Calculated properties

Formula & Space group & Case & expt. & Functional & Result \\
\hline
monoclinic ClCo$_{2}$O$_{4}$P & C2/c, monoclinic & - & density 3.92 g/cm³ (single crystal) & r2SCAN+U & density 3.93 g/cm³; energy above competing phases -2 meV/atom \\
cubic scandium monosulfide & Fm-3m, cubic & in the YS lattice & - & GGA-PBEsol & density of states within about 0.2 eV of the Fermi level 0.661 states/eV per atom; mean Fermi velocity 6.104 10⁵ m/s; Drude plasma energy (mean over directions) 5.784 eV; resistivity times mean free path, ρλ (mean over directions) 9.498 10⁻¹⁶ Ω m² \\
θ-tantalum nitride & - & ε = +2.25% along [1-100], all other strain components zero & - & AM05+SOC & density of states within about 0.2 eV of the Fermi level 0.026 states/eV per atom \\
WC-type niobium nitride & P-6m2, hexagonal & +2% uniaxial deformation along [11-20] & NbN (Fm-3m): plasma energy 10.6 eV (film, ellipsometry) & GGA-PBEsol & density of states within about 0.2 eV of the Fermi level 0.115 states/eV per atom; Drude plasma energy (mean over directions) 1.708 eV; resistivity times mean free path, ρλ (mean over directions) 59.11 10⁻¹⁶ Ω m²; energy relative to the unstrained cell 6.743 meV/atom; uniaxial stress, positive in tension 9.703 GPa \\
tetragonal BaLiNbO$_{4}$ & P4/nmm, tetragonal & - & - & r²SCAN & density 5.34 g/cm³; energy above competing phases 99 meV/atom; cohesive energy 5.96 eV/atom \\
trigonal AlCu$_{2}$LiZn$_{2}$ & P-3m1, trigonal & - & - & PET-OMAD, quasi-harmonic to first order, on a structure that the potential relaxed and DFT didn't & mean linear thermal expansion at 300 K by a learned potential 22.8 10⁻⁶/K; thermal expansion along a at 300 K by a learned potential 21.4 10⁻⁶/K; thermal expansion along b at 300 K by a learned potential 21.4 10⁻⁶/K; thermal expansion along c at 300 K by a learned potential 25.5 10⁻⁶/K \\
tetragonal C$_{2}$HfZr & I4$_{1}$/amd, tetragonal & - & - & GGA-PBEsol & volume 12.5 Å³ per atom \\
trigonal HgSSeZn(11-20) surface & P3m1, trigonal & 10.1 Å thick layer & - & GGA-PBEsol & surface energy 0.21 J/m² \\
Ca2AsBr & R-3m & - & - & the Wannier-Mott model (on r2SCAN's masses and permittivity) & radius of the exciton by the Wannier-Mott model 9.4 Å; binding energy of the exciton by the Wannier-Mott model 0.140 eV \\
tetragonal GeSiW & I4mm, tetragonal & - & - & GGA-PBEsol & elastic Debye temperature 526.0 K \\
B3 strontium telluride & - & - & - & HSE & volume 51.6 Å³ per atom \\
YAuH2 & Cmcm & - & - & r²SCAN & magnetic moment 0.00 μB per atom \\
tetragonal ClH$_{4}$Rb$_{5}$(001) surface & I4/mmm, tetragonal & 12.4 Å thick layer & - & PBE+D3(BJ) & theoretical band gap 2.81 eV \\
rhombohedral B$_{4}$N$_{2}$ScTi$_{3}$ & R-3m, rhombohedral & - & - & GGA-PBE & bulk modulus 246 GPa \\
hexagonal NiP$_{2}$W & P6$_{3}$/mmc, hexagonal & - & - & r²SCAN & width of the hyperbolic range of photon energy 0.00 eV; chroma C* 3; lightness L* 74; redness a* 1; yellowness b* -3; least plasma energy over polarisations 3.41 eV \\
orthorhombic cadmium metavanadate & Cmce, orthorhombic & - & - & r2SCAN+rVV10 & magnetic moment 0.00 μB per atom \\